First-principles data

Compound & Symmetry & System & Method & Remark & Atomic volume [A^3/atom] & experiment \\
\hline
Ti2PdPtAl2 & P-6m2 & - & r²SCAN & - & 15.3 & - \\
Cu$_{2}$GdLaO$_{4}$ & P$\bar{3}$m1, no. 164 & - & r²SCAN & - & 17.1 & - \\
Bi4O7 & Cmcm & - & r2SCANh & - & 14.8 & Bi4O7 (P-1): volume 15.47 Å³/atom (diffraction) \\
Pd$_{3}$Sc$_{2}$Ti & Cmmm, no. 65 & - & r²SCAN & - & 17.3 & - \\
CoSe$_{4}$Y$_{5}$ & I4/m, no. 87 & - & r²SCAN & - & 24.2 & - \\
NaPtBr5 & C2/c & - & r2SCAN+rVV10 & - & 27.7 & - \\
Co$_{6}$Ge$_{2}$Mn$_{3}$P & P$\bar{3}$m1, no. 164 & - & r²SCAN & - & 11.3 & - \\
CoPt$_{4}$ & I4/mmm, no. 139 & biaxial ε$_{∥}$ = -1.6%, (001) plane & MACE-MPA-0 (machine-learned potential) & - & 14.7 & - \\
HfNaNbO$_{6}$Sr & F$\bar{4}$3m, no. 216 & - & r²SCAN & - & 13.1 & - \\
As$_{4}$Ga$_{4}$In$_{3}$Sb$_{3}$ & R3m, no. 160 & biaxial ε$_{∥}$ = -3%, (10$\bar{1}$0) plane & GGA-PBEsol & - & 26.6 & - \\
E-Al$_{18}$Cr$_{2}$Mg$_{3}$ & - & - & r²SCAN & - & 16.2 & - \\
S$_{12}$V$_{7}$ & C2/m, no. 12 & - & r²SCAN & - & 21.4 & - \\
A15 GeV$_{3}$ & Pm$\bar{3}$n, no. 223 & - & DFT-LDA & - & 12.7 & volume 13.48 Å³/atom (diffraction) \\
C22H24Cl4Cu2N6S2 & P-1 & - & r2SCAN+rVV10 & - & 11.0 & - \\
V1.5Mo1.5Si & Pm-3n & random alloy & r²SCAN & - & 13.7 & - \\
matlockite-type BaClF & - & - & GGA-PBEsol & - & 22.8 & volume 23.25 Å³/atom (diffraction) \\
O$_{32}$Ti$_{13}$Zn$_{6}$ & R3, no. 146 & - & HSE & - & 11.6 & - \\
AgCoInPd & Pmmm, no. 47 & - & CHGNet 0.3.0 (machine-learned potential) & doubtful: it relaxed to a cell whose proportions differ from the given one's by over 8% & 16.2 & - \\
Pb2O3 & R-3 & - & r2SCAN+rVV10 & - & 16.9 & Pb2O3 (P21/c): volume 15.28 Å³/atom (diffraction) \\
Cd$_{2}$Se$_{2}$SnTe$_{2}$ & P2, no. 3 & at p = 6 GPa & r²SCAN & - & 28.3 & - \\
Cu$_{4}$Si$_{3}$ & I$\bar{4}$m2, no. 119 & - & r²SCAN & - & 14.1 & - \\
NbPt$_{2}$Rh$_{4}$ & P1, no. 1 & - & r²SCAN & - & 14.7 & - \\
Co$_{6}$GeLa$_{12}$ & Im$\bar{3}$, no. 204 & - & r²SCAN & - & 27.3 & - \\
Se$_{8}$Te$_{3}$W & R$\bar{3}$m, no. 166 & at p = 3 GPa & rVV10 & - & 26.2 & - \\
Cr$_{5}$Ge & P$\bar{3}$m1, no. 164 & - & r²SCAN & - & 13.6 & - \\
BaCaFeSe$_{3}$ & Cmcm, no. 63 & - & r2SCAN+rVV10 & - & 26.9 & - \\
FeLiO$_{6}$Si$_{2}$ pyroxene & C2/c, no. 15 & - & r2SCAN+U & - & 10.5 & volume 10.42 Å³/atom (diffraction) \\
rock-salt TeY & - & - & PET-MAD-S 1.6 (machine-learned potential) & - & 29.1 & volume 28.57 Å³/atom (diffraction) \\
CuGa$_{6}$Ru$_{5}$ & Immm, no. 71 & - & r²SCAN & - & 13.4 & - \\
PdY$_{2}$Zn & P2$_{1}$/m, no. 11 & - & r²SCAN & - & 22.8 & - \\
BaO$_{2}$Zn & Cmcm, no. 63 & biaxial ε$_{∥}$ = -1%, (010) plane & PET-OMAD-S+D3(BJ) (machine-learned potential) & - & 14.7 & unstrained BaO2Zn (P3121): volume 17.00 Å³/atom (diffraction) \\
CrTa$_{3}$ & P4/mmm, no. 123 & biaxial ε$_{∥}$ = -1%, (100) plane & r²SCAN & - & 16.3 & - \\